Calculated properties

According to DFT (r2SCAN), Y$_{4}$NiTe (Pnma, orthorhombic) has a net moment of 0.26 μB/atom.
At the BEEF-vdW level, Nb$_{10}$SnPb (C2/m, monoclinic) (under uniaxial strain of -0.75% in the [100] direction) shows a volume of 18.9 Å³/atom.
According to HSE06 + spin-orbit coupling, holes in BaAu2GeSe2S2 (C2) has a Seebeck coefficient at 300 K (doping 1e+18 per cm³) of 417 μV/K, a Seebeck coefficient at 300 K (doping 1e+19 per cm³) of 223 μV/K and a Seebeck coefficient at 300 K (doping 1e+20 per cm³) of 71 μV/K.
According to r2SCAN+rVV10 with HSE06 band edges, Al$_\text{i}$ in ordered In$_{0.25}$Al$_{0.75}$Sb (P$\bar{4}$3m, cubic) (in the growth regime where the defect forms most readily) (remark: further charges may be stable) has a formation energy with Fermi level in mid gap of 2.61 eV.
According to DFT (r2SCAN), a-Al$_{2}$O$_{3}$ covered by Nb$_{3}$Ir (remark: a learned potential made the glass) has a work function of the parted electrode of 3.831 eV and a unrelaxed work of separation of 2.891 J/m².
At the DFT (r2SCAN) level, Sc2Se3 (R-3) shows an electrons per atom (filled shells, Sc 3d) of 1.6, an electrons per atom (filled shells, Se 4p) of 4.7 and a band centre from the valence band top (filled shells, Se 4p) of -2.30 eV.
According to r2SCAN+rVV10 with HSE06 band edges, SrMg$_{2}$As$_{2}$(10$\bar{1}$1) on top of SrHBr(001) has a valence offset (film less substrate) of 3.33 eV and a conduction offset (film less substrate) of 0.415 eV.
At the r2SCAN shifted to the HSE06 gap level, RbNa$_{2}$H$_{3}$ (Immm, orthorhombic) shows a refractive index at long wavelengths of 1.63, an electronic permittivity of 2.66, a refractive index at 589 nm of 1.68, a birefringence at long wavelengths of 0.018, a birefringence at 589 nm of 0.024 and a Abbe number of 18.
According to DFT (r2SCAN), Zr3AlCN (P-3m1) has an energy of formation of -1.14 eV/atom.
According to HSE12s, Ca$_\text{Zr}$ in BaZrO$_{3}$ (I4/mcm, tetragonal) (x_Ca = 12.5%) has a computed widest gap near the Fermi level of 4.439 eV, a computed gap between filled and empty levels of 0.000 eV, a net spin moment of the cell of 2 μB and a largest spin moment on one atom of 0.260 μB. Measurements on undoped BaZrO3 (cubic perovskite, Pm-3m) find a band gap of 4.76 eV (UV-visible transmittance).
According to DFT (r2SCAN), HfCoNiIn (F$\bar{4}$3m, cubic) has a magnetisation of 0.37 T and a spin polarisation at Fermi level of 48 %.
According to DFT (r2SCAN), a neutral Si-on-Co antisite in CoIrSi4 (P4/mmm) (24-atom cell) has a density of states within about 0.4 eV of the Fermi level of 0.240 states/eV per atom.